DFT results

## NaCl-type NaBr, (111) biaxial strain, ε = +1%
DFT-PBEsol results
volume: 26.2 Å³ per atom
expt.: unstrained NaBr (Fm-3m): volume 26.65 Å³/atom (305 K, diffraction)

## MgCu2 in P6/mmm
DFT-r2SCAN results
volume: 14.0 Å³ per atom
expt.: MgCu2 (Fd-3m): volume 14.42 Å³/atom (diffraction)